Task: estimate the hybrid DFT (HSE06) result for Ruddlesden–Popper Ho2Ti2O5S2 (remark: 4f levels left out).
Answer: calculated minimum direct band gap 1.84 eV

Task: estimate the r²SCAN+U result for ZrTiF6 [Fm-3m].
Answer: calculated minimum direct band gap 1.52 eV and calculated E_g^SOC 1.32 eV

Q: What does hybrid DFT (HSE06) give for YNbON2 [P1]?
A: The calculated minimum direct band gap is 2.66 eV and the calculated E_g^SOC is 2.32 eV.

Task: estimate the hybrid DFT (HSE06) result for GaGePo [R-3m].
Answer: calculated minimum direct band gap 0.16 eV, calculated E_g^SOC 0.06 eV and calculated min. direct gap (incl. SOC) 0.10 eV

Q: What does hybrid DFT (HSE06) give for CaReBr6 [R-3]?
A: The calculated minimum direct band gap is 2.53 eV.

Task: estimate the hybrid DFT (HSE06) result for Na2PaNpN4 [P2/m].
Answer: calculated minimum direct band gap 2.52 eV

Task: estimate the hybrid DFT (HSE06) result for NaGaP [C2/m].
Answer: calculated minimum direct band gap 1.39 eV and calculated E_g^SOC 1.05 eV

Task: estimate the DFT (r2SCAN) result for orthorhombic Ru2Si3.
Answer: calculated minimum direct band gap 0.67 eV
As measured, it has a band gap of 1.08 eV (orthorhombic, resistivity vs temperature).

Task: estimate the hybrid DFT (HSE06) result for LiGaSe2 [Pna21].
Answer: calculated minimum direct band gap 3.19 eV, density 4.15 g/cm^3 and ΔE vs. competing phases -85 meV per atom
As measured, LiGaSe2 (Pna21) has a band gap of 3.34 eV (single crystal, 298 K) and a density of 4.24 g/cm³ (single crystal, calculated from X-ray cell).

Task: estimate the hybrid DFT (HSE06) result for NpCl2F [Cm].
Answer: calculated minimum direct band gap 3.58 eV

Q: What does HLE17 give for Cs2HgSn3Se8 [P212121] (on the r2SCAN+rVV10 structure)?
A: The calculated minimum direct band gap is 1.40 eV.
When it is measured, the band gap is 1.96 eV (orthorhombic).

Q: What does hybrid DFT (HSE06) give for CsHgBr [Fmmm]?
A: The calculated minimum direct band gap is 2.33 eV, the calculated E_g^SOC is 1.05 eV and the calculated min. direct gap (incl. SOC) is 2.28 eV.

Q: What does hybrid DFT (HSE06) give for Ag2Cr2SiS6 [C2/m]?
A: The calculated minimum direct band gap is 2.58 eV.

Task: estimate the hybrid DFT (HSE06) result for C15H15O2RuS [P-1].
Answer: calculated minimum direct band gap 3.24 eV and calculated E_g^SOC 3.18 eV

Task: estimate the hybrid DFT (HSE06) result for LiFeN [Pnma].
Answer: calculated minimum direct band gap 0.82 eV

Q: What does hybrid DFT (HSE06) give for CdGa4As4S [R3m]?
A: The calculated minimum direct band gap is 1.24 eV, the calculated E_g^SOC is 1.13 eV and the calculated min. direct gap (incl. SOC) is 1.13 eV.

Task: estimate the hybrid DFT (HSE06) result for Hg3AsS4Br [P63mc].
Answer: calculated minimum direct band gap 2.69 eV

Q: What does r²SCAN+U+rVV10 give for Cs3VCl7 [P4/mbm]?
A: The calculated minimum direct band gap is 0.97 eV.

Q: What does hybrid DFT (HSE06) give for Fr2RbTlCl6 [Fm-3m]?
A: The calculated minimum direct band gap is 3.91 eV, the calculated E_g^SOC is 3.78 eV and the calculated min. direct gap (incl. SOC) is 3.90 eV.

Task: estimate the hybrid DFT (HSE06) result for Ag7CuMnGa7O8S8 [P1].
Answer: calculated minimum direct band gap 0.47 eV

Task: estimate the hybrid DFT (HSE06) result for Cu2TiF8 [C2/m].
Answer: calculated minimum direct band gap 4.23 eV

Q: What does LC-ωPBE give for monoclinic NiWO4 (on the r2SCAN+U structure)?
A: The calculated minimum direct band gap is 9.37 eV.
As measured, NiWO4 (P2/c) has a smallest direct gap of 3.0 eV (nanostructure, UV-Vis-NIR absorbance).

Q: What does hybrid DFT (HSE06) give for C17H18O3S [P-1]?
A: The calculated minimum direct band gap is 4.51 eV and the calculated E_g^SOC is 4.51 eV.

Q: What does hybrid DFT (HSE06) give for Ra2EuRhO6 [Fm-3m]?
A: The calculated minimum direct band gap is 0.37 eV.